LaBC2N2 (C2/m, No. 12) was studied in DFT (r2SCAN), where its total magnetic moment per atom equals 0.0 μB per atom.
Within DFT (r2SCAN), La3Pt4 (R-3) is found to have a signed spin polarisation of the current (majority +, minority −) of 0.0 %, a lowest intraband plasma frequency over all polarization directions of 1.93 eV, a maximum plasma frequency over all directions of 3.10 eV, a ρ0λ of 31.4 10⁻¹⁶ Ω m², a ρλ along the best axis of 20.6 10⁻¹⁶ Ω m² and a ρλ along the worst axis of 42.7 10⁻¹⁶ Ω m².
Li2Th(CN2)3 (P63/mcm, No. 193) was studied in DD-r²SCANH with spin-orbit coupling, where its DD-r2SCANH minimum direct gap minus fundamental gap equals 0.13 eV.
Within r²SCAN+U, MgFeF6 (I4/mmm, No. 139) is found to have a calculated density of 2.91 g/cm^3.
Within DFT (r2SCAN), LiNbO3-type magnesium metagermanate is found to have a V/N of 9 Å³/atom. Experiment gives MgGeO3 (C2/c) a volume of 10.88 Å³/atom (293 K, diffraction).
RuWMo2 (Fm-3m, No. 225) was studied in DFT (r2SCAN), where its minimum optical phonon frequency ω_min at the Γ point (imaginary modes negative) equals -77.37 cm^-1.
RhSCl (F-43m) was studied in GW (G₀W₀@r²SCAN), where its computed band-gap energy equals 2.0 eV.
the fluorite-type lutetium dihydride(111) surface was studied in DFT (PBE), where its work function Φ equals 3.0 eV.
CuScO2, doped with 10^18 cm⁻³ Ca, grown at 600 °C with anion share 0 and copper share 1 and 10^−1 bar of hydrogen, annealed at 400 °C was studied in VASP (PBEsol with hybrid band edges) (remark: hydrogen from H2 or its compound with the anion, whichever gives it the lower chemical potential; in holes, at the solubility limit), where its log10 doping limit (cm⁻³) equals 17.42.
K2MnS2 (Ibam, No. 72) was studied in r²SCAN+rVV10, where its calculated density equals 2.51 g/cm^3, its E_compound − E_competing phases equals -39 meV/atom and its cohesive energy (E_coh) equals 3.64 eV/atom.
Ba3Fe4MoO12 (P1, No. 1) was studied in r²SCAN+U, where its largest atom-resolved magnetic moment equals 3.66 Bohr magnetons, its magnetization equals 0.00 T and its energy advantage of parallel spin alignment over the best alternative arrangement equals -314 meV per magnetic atom.
Within r²SCAN+U+rVV10, CaVO3 (P4mm, No. 99) is found to have a computed smallest direct gap of 0.75 eV.
Sr3MgO4 (P4/mmm, No. 123) was studied in DFT (PBEsol), where its calculated density equals 4.750 g/cm^3, its average distance from each atom to its closest neighbor equals 2.302 Å, its a-axis lattice constant equals 3.537 Å, its cell length c equals 9.814 Å and its mean bond length between the Sr site and its 6 nearest neighbours equals 2.518 Å.
Tl6TaVS8 (P-43m, No. 215) was studied in DFT (r2SCAN), where its E_form equals -0.8 eV/atom.
Within DFT (r2SCAN), Hf2Fe2In (P4/mbm) is found to have a bulk modulus B0 of 118 GPa.
AlH3 (aluminum trihydride) (R-3c, No. 167) (under 6 GPa pressure) was studied in GW (G₀W₀@PBE), where its computed minimum vertical band gap equals 5.191 eV. In the lab, AlH3 (R-3c) at ambient pressure shows an optical gap of 3.72 eV (powder, UV-vis diffuse reflectance absorption edge).
Within hybrid DFT (HSE06), cuprite red copper oxide (under 8 GPa pressure) is found to have a computed minimum vertical band gap of 2.223 eV. Experimentally, Cu2O (Pn-3m) at ambient pressure has a band gap of 2.0 eV (0 K).
SrMgH4 (Cmc21) was studied in hybrid DFT (HSE06), where its electronic contribution to the dielectric constant equals 3.78, its lowest zone-center optical phonon frequency equals 82 cm^-1 and its highest zone-centre vibrational frequency including the LO shift equals 1440 cm^-1.
Within DFT (r2SCAN), CdTe (P6422) is found to have an E_form of -0.5 eV/atom. Experimentally, CdTe (F-43m) has a formation enthalpy of -92.5 kJ/mol, or -0.479 eV/atom (single crystal, 298 K).
Ga3P2As (P3m1, No. 156) was studied in HSE06@PBE, where its computed band-gap energy equals 2.0 eV.
Within DFT (PBEsol), rhombohedral lanthanum gallium oxide (R-3c, No. 167) is found to have a V/N of 12 Å³/atom. Experimentally, LaGaO3 (R-3c) has a volume of 11.91 Å³/atom (diffraction).
NaSrRuTcO6 (P21, No. 4) was studied in DFT (r2SCAN), where its calculated density equals 5.80 g/cm^3, its E_compound − E_competing phases equals 9 meV/atom and its cohesive energy (E_coh) equals 5.17 eV/atom.
CaZr2S4 (C2/m, No. 12) was studied in DFT (r2SCAN), where its computed band-gap energy equals 0.0 eV.
Within DFT (r2SCAN), YCrB4 (Cmmm, No. 65) is found to have a calculated density of 5.18 g/cm^3, an E_compound − E_competing phases of -108 meV/atom, a cohesive energy (E_coh) of 6.09 eV/atom and an electronic DOS g(EF) of 0.04 per eV per atom. Experiment gives YCrB4 (YCrB4 type, Pbam) a density of 5.14 g/cm³.